Within r2SCAN+rVV10, triclinic C12H14ClN3 (P-1) is found to have an average Bader charge of C of 0.18 e, an average Bader charge of H of 0.05 e, an average Bader charge of N of -0.86 e and an average Bader charge of Cl of -0.28 e.
Within hybrid DFT (HSE06), monoclinic Rb2SiTeSe2 (C2/m) is found to have a computed smallest valence-to-conduction band separation at the same k-point of 2.65 eV, a computed band gap including spin-orbit coupling of 2.32 eV and a computed spin-orbit-corrected direct band-gap energy of 2.49 eV.
Within DFT (r2SCAN), cubic YV2Al20 (111) (Fd-3m) (Y termination above 3 Al and, on the other side, 3 Al termination above 3 Al and 6 Al) is found to have a mean surface energy γ of 1.07 J m⁻² and a directionally averaged mean tensile surface stress f of 2.4 N/m.
orthorhombic Co4Ni (Immm) (+1.2% (100) biaxial strain) was studied in DFT (r2SCAN), where its wavenumber of the lowest-lying optical phonon at the Brillouin zone centre (negative if imaginary) equals 116.3 cm^-1.
Dilute-limit Cu incorporation in orthorhombic Pd3Te2 (Cmcm) was studied in DFT (r2SCAN) (remark: it replaces Pd), where its ΔH_sol at saturation equals 0.37 eV and its ΔV equals -1.4 Å³ per solute atom.
GeHfO4 (Cmmm) was studied in DFT (r2SCAN), where its D_calc equals 7.963 g/cm3, its average nearest-neighbor distance ⟨d_NN⟩ equals 1.931 Å, its lattice parameter a equals 6.498 Å, its b equals 6.638 Å, its c-axis length equals 3.047 Å and its mean Hf-site bond distance (CN = 6) equals 2.066 Å.
Within MACE-MPA-0+D3(BJ) (machine-learned potential), triclinic ZnAsSe2S (P-1) (remark: without LO-TO splitting) is found to have a highest phonon wavenumber at q = 0 (without LO–TO splitting) of 365 cm^-1.
Within DFT (r2SCAN), monoclinic Sr13Al6Si8O (010) (C2/m) (Sr13Al6Si8O termination above Sr13Al6Si8O) is found to have an electron work function of 3.3 eV.
tetragonal lead telluride (I4/mmm) was studied in DFT (LDA), where its average volume per atom equals 34 Å^3/atom. In experiments on PbTe (Fm-3m), the volume is 33.60 Å³/atom (diffraction).
The (101) surface of BaGe2P2 (P42mc) (ending in Ba2Ge over BaP4, from the bulk band edges) was studied in hybrid DFT (HSE06), where its surface ionization potential equals 3.8 eV.
Within SG4, ZnTiN2 (I-42d) (+4.5% biaxial strain in the (001) plane) is found to have an average volume per atom of 12 Å^3/atom.
Within DFT (r2SCAN), Ta2FeRu5B2 (P4/mbm) (remark: metallic, and in good metals electrons carry most of the heat) is found to have a bulk/shear modulus ratio of 1.85, a longitudinal acoustic velocity of 6.34 km/s, a transverse sound velocity of 3.56 km/s, an average elastic wave velocity v_m of 3.96 km/s, a θ_Debye of 505 K and a κ_L,min of 1.4 W/(m·K).
L12 LiAl3 was studied in vdW-DF3-opt2, where its formation energy from the elements equals -0.1 eV atom⁻¹.
orthorhombic LaAg2Al10 (Fmmm) was studied in DFT (r2SCAN), where its imaginary part of the dielectric constant due to interband transitions at 0.5 eV equals 167, its imaginary part of the dielectric constant due to interband transitions at 0.75 eV equals 105, its imaginary part of the dielectric constant due to interband transitions at 1 eV equals 81, its imaginary part of the dielectric constant due to interband transitions at 1.25 eV equals 54, its imaginary part of the dielectric constant due to interband transitions at 1.5 eV equals 39 and its imaginary part of the dielectric constant due to interband transitions at 2 eV equals 25.
Within EV93, TiRhCoTl (I-4m2) (on the lattice of TiRhCoCd) is found to have a net magnetization of 0.3 μB per atom.
monoclinic TaPt5 (C2/m) (+3% (001) biaxial strain) was studied in r2SCAN+SOC, where its average volume per atom equals 16 Å^3/atom.
Within DFT (r2SCAN), tetragonal ScNi2Ir (P4/mmm) is found to have an average Bader charge of Sc of 1.56 e, an average Bader charge of Ni of -0.23 e and an average Bader charge of Ir of -1.10 e.
Within r2SCAN+rVV10 with HSE06 band edges, a hydrogen vacancy (V_H) in triclinic C9H21P (P-1) (atomic position 2i: 0.21, 0.45, 0.49) is found to have a (+1/0) charge transition level above the VBM of 0.73 eV, a (+1/0) charge transition level below the CBM of 4.88 eV, a (0/-1) charge transition level above the VBM of 3.89 eV and a (0/-1) charge transition level below the CBM of 1.73 eV.
trigonal HfNbGeC (P-3m1) was studied in DFT (r2SCAN), where its N_5d(E_F) of Hf in states/(eV·Hf atom) equals 0.41, its N_4d(E_F) of Nb in states/(eV·Nb atom) equals 0.56, its N_4s(E_F) of Ge in states/(eV·Ge atom) equals 0.024, its N_4p(E_F) of Ge in states/(eV·Ge atom) equals 0.30 and its N_2p(E_F) of C in states/(eV·C atom) equals 0.077.
Within a hybrid's calculation of manganese's light (HSE06 ΔSCF on r2SCAN+U's structure, scaled to measurement), monoclinic ZnSCl2 (C2) is found to have a Mn²⁺ photoluminescence (PL) energy of 2.33 eV.
orthorhombic ordered Ba0.5Sr0.5O2 (Cmmm) ((100) in-plane biaxial strain of +1%, no out-of-plane cell relaxation) was studied in DFT (r2SCAN), where its wavenumber of the lowest-lying optical phonon at the Brillouin zone centre (negative if imaginary) equals -94.91 cm^-1, its mean high-frequency relative permittivity equals 3.211 and its long-wavelength refractive index n_∞ averaged over polarisation directions equals 1.792.
monoclinic Y4Te3S4 (C2/m) was studied in r2SCAN with spin–orbit coupling, where its largest principal value of the undoped σ/τ tensor at 900 K equals 0.0028 ×10¹⁸ per Ω m s, its second-highest principal conductivity over scattering time at 900 K without doping equals 0.00027 ×10¹⁸ per Ω m s and its relaxation-time-normalized conductivity at 900 K (undoped, third-highest principal value) equals 0.00014 ×10¹⁸ per Ω m s.
tetragonal CdSi7As2 (I-4m2) was studied in r2SCAN+rVV10, where its average volume per atom equals 21 Å^3/atom.
tetragonal SrAuGe3 (I4mm) was studied in DFT (r2SCAN), where its average QTAIM atomic volume of Sr equals 19.2 Å3, its average QTAIM atomic volume of Au equals 26.1 Å3 and its average QTAIM atomic volume of Ge equals 21.1 Å3.
Within r2SCAN+rVV10, cubic π-tin monosulfide is found to have a shear modulus of 17.2 GPa, an E of 42.4 GPa, a Poisson ratio (ν) of 0.24, a D_calc of 4.99 g/cm3, a modulus of hydrostatic compression of 26.9 GPa and an A^U of 0.21. Measurements on SnS (Pnma) find a shear modulus of 23.1 GPa (at room temperature, from the speeds of sound, on a sintered polycrystal), a Young's modulus of 39.6 GPa (ultrasonic pulse echo) and a Poisson's ratio of 0.251 (polycrystal, 97% dense, ultrasonic longitudinal and transverse speeds). Measurements on SnS (alpha) find a bulk modulus of 36.6 GPa. Measurements on SnS (herzenbergite, Pnma) find a density of 5.197 g/cm³ (calculated from X-ray cell).
rhombohedral nickel phosphorus trisulfide (R-3) was studied in r2SCAN+rVV10 shifted to the HSE06 gap, where its long-wavelength limit of the optical refractive index n_∞ equals 2.64, its high-frequency dielectric constant equals 6.99, its optical constant n at 589 nm equals 2.86, its long-wavelength refractive-index anisotropy equals 0.490, its refractive-index anisotropy at 589 nm equals 0.643 and its Abbe coefficient equals 8.2.
orthorhombic LaMn2SiN (Cmcm) (600 K) was studied in DFT (r2SCAN), where its κ_ph equals 4.9 W/(m·K), its isotopically pure lattice thermal conductivity equals 5.0 W/(m·K), its lattice thermal conductivity of a polycrystal with 100 nm grains equals 3.4 W/(m·K), its phonon thermal diffusivity D_ph equals 2.0 mm²/s, its ρc_v equals 2.49 MJ/(m³ K) and its C_v-weighted anharmonic phonon linewidth as % of frequency equals 2.0.
tetragonal BaRhCoSn2 (P4/nmm) was studied in SevenNet-l3i5 (machine-learned potential), where its isotropic shear modulus μ (Hill approximation) equals 18.77 GPa, its VRH Young's modulus equals 52.24 GPa, its elastic tensor component C11 equals 120.9 GPa, its elastic tensor component C12 equals 52.27 GPa, its elastic tensor component C13 equals 70.87 GPa and its elastic tensor component C33 equals 94.22 GPa.
tetragonal Ti8Co3Al4 (P-4m2) was studied in DFT (r2SCAN), where its density of states at the Fermi energy equals 0.60 per eV per atom.
Within DFT (r2SCAN), orthorhombic BaSrSi (Pnma) (300 K) is found to have a κ_lat (a axis) of 1.2 W/(m·K), a κ_L,b of 1.4 W/(m·K) and a κ_L along c of 1.1 W/(m·K).
Within hybrid DFT (HSE06), hexagonal K3CmSi2O7 (P63/mmc) is found to have a computed smallest valence-to-conduction band separation at the same k-point of 4.77 eV and a computed band gap including spin-orbit coupling of 4.08 eV.
cubic Mn2TaAl (Fm-3m) was studied in DFT (r2SCAN), where its formation energy from the elements equals -0.2 eV atom⁻¹.